{"formula": "Zr2V2GeSi", "sg": "P4mm", "xc": "PBEsol+DMFT", "electronic heat capacity coefficient [mJ/(mol K²)]": 7.806}
{"formula": "L12 Ni₃Sn", "sg": "Pm3̄m", "xc": "PBEsol+DMFT", "electronic heat capacity coefficient [mJ/(mol K²)]": 9.176, "experiment": "Ni3Sn (P63/mmc): Sommerfeld coefficient 9 mJ/(mol K²) (from the heat capacity, on a polycrystal)"}
{"formula": "Mn3Ir", "sg": "I4/mmm", "xc": "PBEsol+DMFT", "electronic heat capacity coefficient [mJ/(mol K²)]": 33.892}
{"formula": "Nb2IrCo3", "sg": "R-3m", "xc": "PBEsol+DMFT", "electronic heat capacity coefficient [mJ/(mol K²)]": 27.594}
{"formula": "monoclinic Fe₂PdPtTe₈", "sg": "C2/m", "case": "+2% (001) biaxial strain", "xc": "PBEsol+DMFT", "electronic heat capacity coefficient [mJ/(mol K²)]": 52.46}
{"formula": "tetragonal IrNiCu", "sg": "I4mm", "xc": "PBEsol+DMFT", "electronic heat capacity coefficient [mJ/(mol K²)]": 11.622}
{"formula": "Ni₂GaP", "case": "slab model of the (010) surface, ca. 8 Å thick, in the ordered crystal's own setting", "xc": "PBEsol+DMFT", "electronic heat capacity coefficient [mJ/(mol K²)]": 6.996}
{"formula": "tetragonal CoRu₂Cu", "sg": "P4/mmm", "xc": "PBEsol+DMFT", "electronic heat capacity coefficient [mJ/(mol K²)]": 23.772}